Laboratory data

Q: What unit cell volume has been measured for BaMnO3 (8H layered hexagonal, P63/mmc, Z = 8)?
A: 521.1 Å³.

Q: What unit cell volume has been measured for KTlCl4 (I41/a, Z = 4, diffraction)?
A: 728 Å³.

Q: What unit cell volume has been measured for MnCO3 (rhodochrosite, R-3c, hexagonal axes, 30 atoms per cell, natural crystal, about 91 mol% MnCO3 with Fe, Mg, Ca)?
A: 308.4 Å³.

Q: What unit cell volume has been measured for ErHg2 (P6/mmm, Z = 1, diffraction)?
A: 68.39 Å³.

Q: What unit cell volume has been measured for LiGeSe2 (P-1, 24 atoms per cell, 296 K, diffraction)?
A: 556 Å³.

Task: give the experimental result for Mg2TiO4 (qandilite, Fd-3m, 56 atoms per cell, powder, 1163 K, high-temperature XRD).
Answer: unit cell volume 618.5 Å³

Task: give the experimental result for Sr3EuRhO6 (R-3c, hexagonal axes, 66 atoms per cell, powder X-ray diffraction).
Answer: unit cell volume 948.5 Å³

Q: What unit cell volume has been measured for BaIr2 (Fd-3m, Z = 8, 293 K, powder X-ray diffraction)?
A: 519.3 Å³.

Task: give the experimental result for Tm2Ni21B6 (Fm-3m, Z = 4, 298 K).
Answer: unit cell volume 1206 Å³

Q: What unit cell volume has been measured for H24PtN8Cl2 (P21/c, Z = 2, 123 K, diffraction)?
A: 671.2 Å³.

Q: What unit cell volume has been measured for K2SnHgSe4 (I-42m, Z = 2, diffraction)?
A: 452.4 Å³.

Q: What unit cell volume has been measured for Ba2SrIrO6 (R-3m, hexagonal axes, Z = 3, 298 K, diffraction)?
A: 469 Å³.

Task: give the experimental result for Li3As (Na3As type, P63/mmc, Z = 2).
Answer: unit cell volume 130.2 Å³

Task: give the experimental result for NiPbSe2O6 (Pnma, Z = 4, 293 K, diffraction).
Answer: unit cell volume 544.8 Å³

Task: give the experimental result for C3H13O5N2S (P-1, Z = 2, 150 K, diffraction).
Answer: unit cell volume 401.5 Å³

Task: give the experimental result for K2SnCl6 (Fm-3m, Z = 4, diffraction).
Answer: unit cell volume 994.9 Å³

Q: What unit cell volume has been measured for TlSb4F13 (I4/m, Z = 2, diffraction)?
A: 611.5 Å³.

Task: give the experimental result for ZrH2C2O6 (C2/c, 44 atoms per cell, 293 K, diffraction).
Answer: unit cell volume 445.9 Å³

Q: What unit cell volume has been measured for ZnRh2O4 (Fd-3m, 56 atoms per cell, powder, experimental value quoted from earlier work)?
A: 615.4 Å³.

Task: give the experimental result for Gd2O3 (Ia-3, Z = 16, powder XRD).
Answer: unit cell volume 1260 Å³

Task: give the experimental result for TbMnO3 (orthorhombic perovskite, Pnma, Z = 4, single crystal, Pbnm setting, single-crystal X-ray diffraction).
Answer: unit cell volume 229.5 Å³

Task: give the experimental result for Sr3Ir4Sn4 (I-43m, Z = 2, X-ray diffraction of powder and single crystal).
Answer: unit cell volume 527.3 Å³

Q: What unit cell volume has been measured for Gd2Fe17 (P63/mmc, 38 atoms per cell, diffraction)?
A: 521.7 Å³.

Task: give the experimental result for ZnSe (F-43m, 8 atoms per cell, 298 K).
Answer: unit cell volume 182.3 Å³

Q: What unit cell volume has been measured for FeTe (tetragonal PbO-type, P4/nmm, Z = 2, 300 K, powder XRD)?
A: 91.64 Å³.

Q: What unit cell volume has been measured for ErFeO3 (Pnma, Z = 4, diffraction)?
A: 223 Å³.

Task: give the experimental result for Sc7Cl12B (R-3, hexagonal axes, 60 atoms per cell, single crystal, X-ray diffraction).
Answer: unit cell volume 1305 Å³

Q: What unit cell volume has been measured for YCuO2 (P63/mmc, Z = 2, powder)?
A: 122.7 Å³.

Task: give the experimental result for Cs2SO4 (high-temperature hexagonal, P-3m1, Z = 2, high-temperature modification).
Answer: unit cell volume 327.1 Å³

Q: What unit cell volume has been measured for Ca7Tl3N2 (Cmmm, Z = 2, diffraction)?
A: 592.1 Å³.

Task: give the experimental result for ZnS (F-43m, Z = 4, diffraction).
Answer: unit cell volume 164.1 Å³

Task: give the experimental result for LiCu2O2 (orthorhombic, Pnma, 20 atoms per cell, 300 K, powder X-ray diffraction).
Answer: unit cell volume 203.4 Å³